Values from experiment

According to lab measurements, Cs2NaVCl6 (Fm-3m, 40 atoms per cell) has a unit-cell volume of 1110 Å³.
According to lab measurements, Ni3Sn (D0_19, P63/mmc, Z = 2, below 900 C form) has a unit-cell volume of 102 Å³.
In the laboratory, RbScO2 (β, P63/mmc, 8 atoms per cell, X-ray diffraction) shows a unit-cell volume of 117 Å³.
According to lab measurements, Li2CaSiO4 (I-42m, 16 atoms per cell, diffraction) has a unit-cell volume of 165 Å³.
According to lab measurements, NH6ZnC6PO6 (P21/m, Z = 2, 293 K, diffraction) has a unit-cell volume of 435 Å³.
In the laboratory, CeSn2Pt2 (P4/nmm, 10 atoms per cell, diffraction) shows a unit-cell volume of 218 Å³.
According to lab measurements, Sr3Ti2O7 (Sr3Ti2O7 type, I4/mmm, Z = 2) has a unit-cell volume of 310 Å³.